formula  space group  case  functional  remark  result  lab value
cubic Na3AsS3  P213  vacant Na site, 4a (0.08, 0.08, 0.08), allowed μi giving the lowest defect ΔHf  r²SCAN with HSE06 band edges  further charges may be stable  formation energy (charge 0, Fermi level at VBM) 0.67 eV; formation energy (charge -1, Fermi level at VBM) 1.72 eV  -
monoclinic Ag2Al2SeS3  C2  hole carriers  r²SCAN + spin-orbit coupling  -  S at carrier concentration 1e+18 cm⁻³ and T = 900 K 812 μV K⁻¹; S at carrier concentration 1e+19 cm⁻³ and T = 900 K 614 μV K⁻¹; S at carrier concentration 1e+20 cm⁻³ and T = 900 K 415 μV K⁻¹; S at carrier concentration 1e+21 cm⁻³ and T = 900 K 216 μV K⁻¹  -
stibnite (Sb2S3)  -  lattice parameters and atomic positions from r2SCAN+rVV10  G₀W₀@PBE  -  calculated minimum vertical gap between the valence and conduction bands 1.94 eV  smallest direct gap = 1.72 eV (single crystal, optical absorption)
hexagonal CsRbLa2O4  P-6m2  Ba-on-La substitution, 1 out of 8  HSE06 hybrid DFT  doubtful: it includes the strain energy of another functional's geometry  energy of substitution 5.08 eV  -
orthorhombic Ga2AlSb3  Pmm2  -  r²SCAN+rVV10  -  calculated smallest direct gap 0.756 eV  -
Ti2Mn4Ga3  C2/m  -  r2SCAN meta-GGA  -  V/N 14.9 Å^3/atom  -
tetragonal CuNiIO6  P42nm  -  r2SCAN meta-GGA  -  magnetic moment 0.00 μ_B/atom  -
cubic Cu3MoS4  P-43m  -  r2SCAN meta-GGA  -  shear modulus μ 17.6 GPa; Young modulus 46.3 GPa; Poisson ratio 0.32; volumetric mass density 4.25 g/cc; bulk modulus (K) 42.3 GPa; universal elastic anisotropy index 0.04  -
rocksalt TaN  -  -  r2SCAN meta-GGA  -  V/N 10.7 Å^3/atom  TaN (P6/mmm): volume = 11.28 Å³/atom (diffraction)
BaCu2GaGe  P4/nmm  -  r2SCAN meta-GGA  -  absolute value of eQV_zz/h at the gallium nucleus 11.2 MHz; Ga NQR frequency ν_NQR (highest line) 5.62 MHz; electric field gradient Vzz at Ge 5.07 ×10²¹ V/m²; Ge quadrupolar asymmetry parameter ηQ 0.00; absolute value of eQV_zz/h at the germanium nucleus 24.0 MHz; Ge NQR frequency ν_NQR (highest line) 4.00 MHz  -
monoclinic La8As3P4  C2/m  -  r²SCAN+rVV10  -  V/N 29.8 Å^3/atom  -
rhombohedral Ni3In2Te2  R-3m  -  r2SCAN meta-GGA  -  bulk modulus 68 GPa  -
LaY2Ga  P4/mmm  -  r2SCAN meta-GGA  -  imaginary part of the interband dielectric function at 3 eV 12; imaginary part of the interband dielectric function at 5 eV 4.5  -
orthorhombic La4SbTeS2  Imma  -  r²SCAN+rVV10  -  CIE 1976 lightness 55; color coordinate a* -3; yellowness (b*) -6; C*ab 7  -
monoclinic NaAcCoO4  P21/m  -  r²SCAN+U  -  ΔEf -2.07 eV per atom  -
orthorhombic CaNi5Sn3  Cmcm  -  r2SCAN meta-GGA  -  Ni 3d orbital occupancy per atom 9.0; EF-referenced center of mass of the occupied Ni 3d partial DOS -1.82 eV; Sn 5s orbital occupancy per atom 1.5; EF-referenced center of mass of the occupied Sn 5s partial DOS -8.02 eV; Sn 5p orbital occupancy per atom 3.1; EF-referenced center of mass of the occupied Sn 5p partial DOS -3.33 eV  -
OsSbTe  P21/c  -  r2SCAN meta-GGA  -  high-frequency edge of the phonon DOS 249 cm^-1; highest longitudinal-optic mode frequency at the Brillouin zone centre 249 cm^-1; phonon band center 158 cm^-1; Debye temperature from the mean lattice vibrational frequency 303 K; width of the largest phonon bandgap 0 cm^-1; vibrational energy at 0 K 29.4 meV per atom  -
rhombohedral Ti2SnP  R3m  -  r2SCAN meta-GGA  -  Ti–P nearest-neighbor distance 2.40 Å; Ti–Sn nearest-neighbor distance 2.92 Å  -
cubic Sr2BiScO6  Fm-3m  -  r2SCAN meta-GGA  -  O 2p orbital occupancy per atom 5.1; VBM-referenced center of mass of the occupied O 2p partial DOS -1.78 eV  -
trigonal Mg2VO3  P-3m1  at 300 kelvin  r²SCAN+U  -  cubic-to-harmonic force ratio in percent at classical thermal displacements 14; percentage contribution of four-phonon processes to the scattering of heat-carrying phonons 7; percentage of lattice thermal conductivity from wave-like tunnelling 1  -
tetragonal NdPt2Ge2  P4/nmm  -  r2SCAN meta-GGA  -  CIE 1976 lightness 73; color coordinate a* 10; yellowness (b*) 8; C*ab 12  -
tetragonal TaVRu2  P4/mmm  -  r2SCAN meta-GGA  -  imaginary part of the interband dielectric function at 3 eV 32; imaginary part of the interband dielectric function at 5 eV 14  -
Zr3Al3C5(0001) (P63/mmc) grown on BaNb4O6(001) (P4/mmm)  -  -  r²SCAN+rVV10  -  work of separation 2.16 J m⁻²; minimum interfacial distance 1.86 Å; ΔΦ (Zr3Al3C5 relative to BaNb4O6) -0.376 eV  -
ZrTa2Nb3  P4/mmm  -  SevenNet-0 (machine-learned potential)  -  minimum optical phonon frequency ω_min at the Γ point (imaginary modes negative) 47.87 cm^-1  -
hexagonal Sc2Ge  P63/mmc  -  DFT (PBEsol)  -  V/N 19.0 Å^3/atom  -
monoclinic Sc2FeSi2  C2/m  -  DFT (PBEsol)  -  magnetic moment 0.00 μ_B/atom  -
orthorhombic SrGe2  -  Ba-on-Sr substitution (9-fold site), 1 out of 8  DFT (PBEsol)  -  calculated largest eigenvalue gap in the neighborhood of the Fermi level 0.284 eV; calculated electronic gap between occupied and empty levels 0.284 eV  -
monoclinic HfFe2Pd8  C2/m  -  r2SCAN meta-GGA  -  ΔEf -0.38 eV per atom  -
Fe4Co3  I4/mmm  -  DFT-LDA  -  magnetic moment 2.28 μ_B/atom  -
Ba3SrZn8  P3m1  -  r2SCAN meta-GGA  -  Ba 5p orbital occupancy per atom 6.0; EF-referenced center of mass of the occupied Ba 5p partial DOS -14.00 eV; Zn 3d orbital occupancy per atom 10; EF-referenced center of mass of the occupied Zn 3d partial DOS -7.28 eV  -
rhombohedral LuYN2  R-3m  -  r2SCAN meta-GGA  -  CBM effective mass 0.20 m0  -
amorphous Al61Si26Ta13 oxide  -  -  r²SCAN+rVV10  a learned potential made the glass; this method failed its lab check; its conductivities tend to be low  thermal conductivity at 600 K from Allen-Feldman theory 1.23 W/(m K)  -